Crystal; Space group; Case; Functional; Remark; Result; measured
AcMgBiAs; I4/mmm, #139; -; r²SCAN+rVV10; -; "width of the photon-energy range with indefinite permittivity 0.00 eV; chroma C* 8; lightness in CIE L*a*b* colour space 68; colour coordinate a* 8; b* 0.00; minimum plasma energy over polarizations 1.69 eV"; -
CuTaN2; P21/m, #11; -; PBEsol; -; ρ_calc 9.33 g/cm^3; -
Ca5Mn4O10; C2/m; -; r²SCAN+U; -; ρ_calc 3.95 g/cm^3; -
RbNiCrF6; F-43m, #216; -; r²SCAN+U; -; calculated smallest direct band-gap energy Eg,dir 3.50 eV; -
LaCo4Si3P9; R3, #146; -; HSE06; -; calculated smallest direct band-gap energy Eg,dir 0.06 eV; -
BeZnSe2; R3m, #160; (0001) in-plane biaxial strain of +1.5%; PBEsol; -; effective mass of electrons 0.15 m_0; -
Ti3Mo; Immm, #71; -; r2SCAN; -; K0 135 GPa; -
antifluorite Li2S; -; (111) in-plane biaxial strain of -1.2%; GLLB-SC; -; effective mass of electrons 0.42 m_0; -
SrCaFe2O5; C2; -; r²SCAN+U; -; formation energy from the elements -2.43 eV per atom; -
FeCoRuGe; P4/nmm, #129; -; r2SCAN; -; "ρ_calc 9.61 g/cm^3; E_hull (compound itself excluded from the hull) 28 meV/atom; cohesive energy per atom 5.11 eV per atom; density of states at the Fermi energy 0.19 per eV per atom"; -
diamond cubic Si; Fd-3m; (111) surface, 15.7 Å film, hydrogen-capped; r2SCAN; -; surface ionization energy 4.89 eV; -
Cs4BaU3O12; Im-3; -; HSE06; -; calculated smallest direct band-gap energy Eg,dir 3.99 eV; -
Bi2S2ICl; Pmm2, #25; -; a calculation of effective masses (r²SCAN on HSE06+D3's structure, without spin-orbit coupling); -; "smallest principal effective mass of holes 0.67 m_0; mh* along the heaviest direction 0.73 m_0; energy separation between the highest and second-highest valence bands at the VBM k-point 0.62 eV; smallest splitting between the lowest and next conduction bands near the conduction band minimum 0.00 eV; minimum VB1–VB2 splitting over states near the VBM 0.51 eV"; -
BaCu2S2; I4/mmm, #139; (001) in-plane biaxial strain of +2%; HSEsol; -; calculated band gap 1.06 eV; unstrained BaCu2S2 (phase not stated): band gap = 2.3 eV
Th3Pt3Sb4; R3m, #160; -; r²SCAN+rVV10; -; "ρ_calc 10.23 g/cm^3; E_hull (compound itself excluded from the hull) 331 meV/atom; cohesive energy per atom 5.80 eV per atom"; -
Cs2PbSe2; C2/c, #15; -; r2SCAN; -; net magnetization 0.00 μ_B/atom; -
Nb4Ni5Ga4; P-43m, #215; -; PBE; -; calculated band gap 0.00 eV; -
AgCrO2; C2/m, #12; under biaxial strain of +1.5% in the (010) plane, other dimensions fixed; LDA; -; highest spin moment of any atom 2.837 μB; -
(100) ScAg2 surface; I4/mmm, #139; 7.1 Å thick layer; PBEsol; doubtful: it includes the strain energy of another functional's geometry; surface energy per unit area 1.60 J m⁻²; -
NaBeSb; P63/mmc, #194; -; r2SCAN; -; "ρ_calc 3.68 g/cm^3; E_hull (compound itself excluded from the hull) 3 meV/atom; cohesive energy per atom 2.78 eV per atom"; density = 3.71 g/cm³ (Ni2In type, directly measured density)
Sr3MgV2O9; P-3m1, #164; -; r2SCAN; -; "ρ_calc 5.09 g/cm^3; E_hull (compound itself excluded from the hull) 92 meV/atom; cohesive energy per atom 5.81 eV per atom"; -
CaCuIn2; Cmcm, #63; -; r2SCAN; -; "ρ_calc 6.26 g/cm^3; E_hull (compound itself excluded from the hull) 39 meV/atom; cohesive energy per atom 3.10 eV per atom; density of states at the Fermi energy 0.28 per eV per atom"; -
rutile MgF2; P42/mnm, #136; -; HSE06@PBE; -; calculated Eg^dir 9.288 eV; band gap = 12.4 eV (reflectance)
ZnTe; F-43m; +0.5% biaxial strain in the (001) plane; LDA; -; effective mass of electrons 0.08 m_0; unstrained ZnTe (cubic (Td), F-43m): electron mass = 0.12 m_e (single crystal)